DFT results

Q: What does MS-B86bl give for NiAs-type PtSn (P63/mmc)?
A: The density of states within about 0.4 eV of the Fermi energy is 0.366 states/eV per atom.

Q: What does r2SCAN+D3(BJ) give for P4SO6 (P2_1/c, no. 14) (under 1 GPa pressure)?
A: The largest P–ligand distance in the first coordination shell is 1.683 Å and the ΔV/V is -6.687 %.

Task: estimate the r2SCAN+rVV10 result for LiTlMgSe3 (lithium thallium magnesium selenide) (Cm, no. 8).
Answer: donor level depth EC − ED (hydrogenic model) 34.3 meV, donor Bohr radius 21.0 Å and total (electronic + ionic) dielectric constant ε0 for screening of a point charge 10.1

Q: What does r2SCAN+rVV10 give for SrS(100) with a CaMg2N2(0001) overlayer?
A: The work of interfacial separation is 0.552 J/m^2, the minimum distance across the interface d_min is 2.64 Å and the interface dipole (ID) is 0.477 eV.

Task: estimate the r2SCAN result for the (20-1) surface of Sc3CuGe3 (C2/m).
Answer: surface formation energy 1.05 J/m^2

Task: estimate the r2SCAN result for ScSn2 intermetallic (I4_1/amd, no. 141).
Answer: per-axis rms displacement of Sc atoms from equilibrium at 298 K 0.092 Å and per-axis rms displacement of Sn atoms from equilibrium at 298 K 0.095 Å

Task: estimate the r2SCAN result for SrTaCu2As3 (strontium tantalum copper arsenide) (Pnma, no. 62).
Answer: net spin moment 0.00 μB/atom

Task: estimate the HSE06 + SOC result for electrons in HgCdSe2 (Cm).
Answer: peak thermoelectric power factor per relaxation time at 300 K 0.88 ×10¹⁰ W/(m K² s), peak thermoelectric power factor per relaxation time at 600 K 2.5 ×10¹⁰ W/(m K² s) and peak thermoelectric power factor per relaxation time at 900 K 4.6 ×10¹⁰ W/(m K² s)

Q: What does HSE06 + SOC give for the CdS/ZnxCd1−xS (x = 0.1875) heterojunction, (001) orientation, at the in-plane lattice constant of GaAs?
A: The CBM of Zn0.1875Cd0.8125S relative to CdS is 0.141 eV, the VBM of CdS relative to Zn0.1875Cd0.8125S is 0.044 eV, the calculated band gap of CdS is 2.043 eV and the calculated band gap of Zn0.1875Cd0.8125S is 2.228 eV.

Q: What does r2SCAN give for melt-quenched amorphous cobalt-zirconium-tantalum (83 at.% Co, 10 at.% Zr and 7 at.% Ta) (remark: a learned potential made the glass)?
A: The mass per unit volume is 9.420 g/cc and the energy of formation is 0.020 eV atom⁻¹.

Q: What does r2SCAN+rVV10 give for Cs2O2 (cesium oxide) (Immm, no. 71)?
A: The maximum phonon frequency is 828 cm^-1, the average phonon frequency ⟨ω⟩ is 190 cm^-1, the Debye temperature θD from the average phonon frequency is 364 K, the largest phonon band gap is 537 cm^-1, the zero-point energy is 35.3 meV atom⁻¹ and the isochoric specific heat capacity (298 K) is 0.302 kJ/(kg K).

Q: What does r2SCAN+rVV10 with HSE06 band edges give for interstitial H in Ge2SiS4 (P21/c) (in the growth that favours it most)?
A: The formation energy (EF = Eg/2) is 1.35 eV.

Q: What does r2SCAN+rVV10 give for NbAs(001) with an Ir(111) overlayer, fit 3?
A: The minimum distance across the interface d_min is 2.56 Å.

Q: What does r2SCAN give for YPt2Si (yttrium platinum silicide) (Pnma, no. 62)?
A: The number of 4d electrons per yttrium atom in filled states is 2.1, the normalized first moment of the occupied Y 4d projected density of states about EF is -3.25 eV, the number of 5d electrons per platinum atom in filled states is 9.0, the normalized first moment of the occupied Pt 5d projected density of states about EF is -3.91 eV, the number of 3p electrons per silicon atom in filled states is 2.9 and the normalized first moment of the occupied Si 3p projected density of states about EF is -4.42 eV.

Task: estimate the r2SCAN result for Ni7Si8 (nickel silicide) (P2/m, no. 10).
Answer: ε″ (interband, 0.5 eV) 61, ε″ (interband, 0.75 eV) 43, ε″ (interband, 1 eV) 27, ε″ (interband, 1.25 eV) 20, ε″ (interband, 1.5 eV) 16 and ε″ (interband, 2 eV) 18

Task: estimate the r2SCAN+rVV10 result for CaSe2 (calcium selenide) (Pa-3, no. 205).
Answer: density-of-states mass of conduction electrons 7.9 mₑ, conduction band effective density of states Nc at 300 K 5.6e+20 cm^-3, energy separation between the two lowest conduction bands 0.00 eV, mh* 1.2 mₑ, DOS effective mass m*_DOS (holes) 6.9 mₑ and Nv at 300 K 4.6e+20 cm^-3

Q: What does r2SCAN with HSE06 band edges give for a native O interstitial in K2CdO2 (potassium cadmium oxide) (Pbcn, no. 60) (at the chemical potential limit most favorable to the defect)?
A: The formation energy at the VBM for charge state 0 is 1.06 eV, the formation energy at the VBM for charge state -1 is 3.38 eV and the formation energy at the VBM for charge state -2 is 5.87 eV.

Q: What does HSE06 give for LiSr2RuO6 (I4/m)?
A: The formation energy from the elements is -1.78 eV atom⁻¹.

Task: estimate the r2SCAN result for Ti2Be17 (P63/mmc).
Answer: bulk modulus K 130 GPa

Q: What does WC give for a neutral Sn-on-Hf antisite defect (site 2 of 3) in Hf5C3Sn2 (P-1, no. 2) (30-atom simulation cell)?
A: The density of states within about 0.4 eV of the Fermi energy is 0.305 states/eV per atom.

Task: estimate the r2SCAN+U result for In2TiO3 (indium titanium oxide) (Pnma, no. 62).
Answer: number of 2p electrons per oxygen atom in filled states 4.9 and occupied O 2p band center relative to the valence band maximum -4.38 eV

Q: What does HSE06 give for a (111)-oriented cubic GaMo4Se8 surface (top layer Mo, then 3 Se, from the bulk band edges)?
A: The surface ionisation energy is 3.72 eV.

Task: estimate the r2SCAN result for Ca2Cu2Au intermetallic (C2/m, no. 12).
Answer: unscreened Drude plasma frequency ħω_p 3.97 eV, lowest principal unscreened plasma frequency 3.50 eV, energy of the lowest plasmon mode 8.46 eV, −Re(ε)/Im(ε) at a wavelength of 633 nm 0.57, solar-weighted absorptance of an optically thick sample 35 % and visible transmittance T_vis at a film thickness of 10 nm 35 %

Task: estimate the HSE06 result for Mg2NiPd (Fm-3m) (on the lattice of Mg2NiCu) (remark: doubtful: the cells may be in different spin or electronic states, so their differences needn't come from the stated change; without LO-TO splitting).
Answer: ω_max(Γ) 309 cm^-1

Task: estimate the r2SCAN+rVV10 with HSE06 band edges result for Mg at the In position in ScInTe3 (scandium indium telluride) (Cmc2_1, no. 36) (at the chemical potential limit most favorable to the defect).
Answer: formation energy at the VBM for charge state 0 0.85 eV and formation energy at the VBM for charge state -1 0.88 eV

Task: estimate the r2SCAN+rVV10 result for Sn6SbSe3S2 (C2/m, no. 12).
Answer: unscreened Drude plasma frequency ħω_p 3.15 eV, lowest principal unscreened plasma frequency 2.63 eV, energy of the lowest plasmon mode 15.60 eV, solar-weighted absorptance of an optically thick sample 42 %, visible transmittance T_vis at a film thickness of 10 nm 11 % and hyperbolic bandwidth 0.00 eV

Q: What does r2SCAN give for NbMo intermetallic (Pm-3m, no. 221)?
A: The bulk modulus K is 226 GPa.

Measurements on Cu3WO6 (Pa-3) find a volume of 11.75 Å³/atom (diffraction).
Task: estimate the r2SCAN result for Cu3WO6 (copper tungsten oxide) (Pa-3, no. 205).
Answer: average volume per atom 11.7 Å³ per atom

Task: estimate the r2SCAN result for Ca2NpO4 (calcium neptunium oxide) (Pbam, no. 55).
Answer: calculated band gap 1.52 eV

Task: estimate the r2SCAN result for Ba2Pd intermetallic (I4_1/amd, no. 141).
Answer: bulk modulus K 15 GPa

Task: estimate the GW (G₀W₀@HSE06) result for ordered In0.125Ga0.875Sb (F-43m, no. 216).
Answer: QP renormalization factor Z_VBM 0.78, renormalisation factor Z at the conduction-band minimum 0.78 and calculated band gap with SOC 0.49 eV

As measured, MnPd (P4/mmm) has an ordered moment of 4.4 μB (for Mn, neutron diffraction).
Q: What does vdW-DF give for B2 MnPd (remark: not the ground state)?
A: The density of states within about 0.4 eV of the Fermi energy is 0.537 states/eV per atom, the spin polarization ratio near the Fermi energy is -44.05 % and the maximum spin magnetic moment on a single atom is 4.045 Bohr magnetons.